Simulation summary

Compound & Space group & Case & Method & Remark & Result & experiment \\
\hline
CuMn3F8(11-1) surface & P1, no. 1 & - & r2SCAN+U & - & γ_surf 0.4 J/m2 & - \\
lanthanum yttrium oxide (LaYO3) & C2, no. 5 & - & r2SCAN & - & hole effective mass at 11° from the c axis 2.8 m_e; valence-band hole effective mass at an angle of 11° to the reciprocal axis a* 5.0 m_e; hole effective mass along [010] 5.7 m_e & - \\
Sc3GaC & Pm-3m & electrons & r2SCAN + spin-orbit coupling & The undoped crystal's own electrons and holes change the coefficient by 10 μV/K or more up to 10²⁰ per cm³ at 300 K, up to 10²⁰ at 600 K and up to 10²¹ at 900 K, and the second set's often at heavier doping and lower temperature too. Those values hang on the overlap, and on giving electrons and holes the same relaxation time. r2SCAN can close a real gap. HSE06 gives these bands no gap & Seebeck coefficient S at T = 600 K and doping concentration 1e+18 cm⁻³ -22 μV K⁻¹; Seebeck coefficient S at T = 600 K and doping concentration 1e+19 cm⁻³ -24 μV K⁻¹; Seebeck coefficient S at T = 600 K and doping concentration 1e+20 cm⁻³ -45 μV K⁻¹; Seebeck coefficient S at T = 600 K and doping concentration 1e+21 cm⁻³ -78 μV K⁻¹ & - \\
Mg2BN2Br & C2/c, no. 15 & - & derived from AMSET without the carriers' screening of phonons (r2SCAN's bands fitted to HSE06's, with spin-orbit coupling), and from the phonons' Boltzmann equation (r2SCAN) & - & figure of merit zT at 600 K and optimal hole doping, with κl scaled from its 300 K value 0.055 & - \\
Heusler Cu2ZrAl & Fm-3m & - & Meep, on r2SCAN & - & wire-grid extinction ratio (ER) at λ = 365 nm 33.7 dB; wire-grid transmittance T at λ = 365 nm 64 % & - \\
kiddcreekite Cu6SnWS8 & - & Sb_{Sn} & r2SCAN with HSE06 band edges & - & no. of unpaired electrons for defect charge +1 0.00; no. of unpaired electrons for defect charge 0 1; no. of unpaired electrons for defect charge -1 0.00 & - \\
trigonal V6C5 & - & Bi at infinite dilution & r2SCAN & it replaces V; with a chemical potential of -1.21 eV for the replaced atom & E_sol relative to the pure solute element 7.48 eV & - \\
IrAsS4 & C2/m, no. 12 & - & r2SCAN+rVV10 & - & slope of Eg versus pressure -131 meV/GPa; calculated change in band gap per unit volumetric strain 3.84 eV; calculated dE_g^dir/d ln V 4.05 eV; bulk modulus B 29.3 GPa & - \\
Cd4Zn2SeS3Te2 & C2, no. 5 & ε_biax = -4.5% in the (001) plane, all other strains zero & Stillinger-Weber (force field) & - & lowest q = 0 optical phonon frequency ν_opt (minus sign if imaginary) 79.08 cm⁻¹ & - \\
P-3m1 Ta2C(01-11) on I-42d SiO2(100) & - & - & r2SCAN+rVV10 with HSE06 band edges & this method failed a lab check: a barrier's change between two metals on one substrate & n-type Schottky barrier height 2.95 eV; p-type Schottky barrier height 4.87 eV & - \\
SrRhPdSnSb & P4/nmm, no. 129 & - & r2SCAN & - & calculated band-gap energy (incl. SOC) 0.00 eV & - \\
Y2Pt4AlSi3 & P-4m2, no. 115 & - & r2SCAN & - & imaginary dielectric function ε2 (interband only) at 3 eV 8.7; imaginary dielectric function ε2 (interband only) at 5 eV 8.7 & - \\
LaAu8Al4 & I4/mmm, no. 139 & - & r2SCAN & - & ε1 at 633 nm -14; ε2 at 633 nm 18 & - \\
Sc3Ti2Ge3 & P63/mcm, no. 193 & - & r2SCAN & - & volume per atom 18 Å3/atom & - \\
Cr2GaC & R-3m & - & r2SCAN & - & reflectivity at 450 nm 47 %; reflectivity at 550 nm 51 %; reflectivity at 633 nm 56 %; reflectivity at 650 nm 57 % & - \\
Ca2Mn3O8 & C2/m, no. 12 & - & r2SCAN+U & - & volume per atom 12 Å3/atom & volume 11.53 Å³/atom (diffraction) \\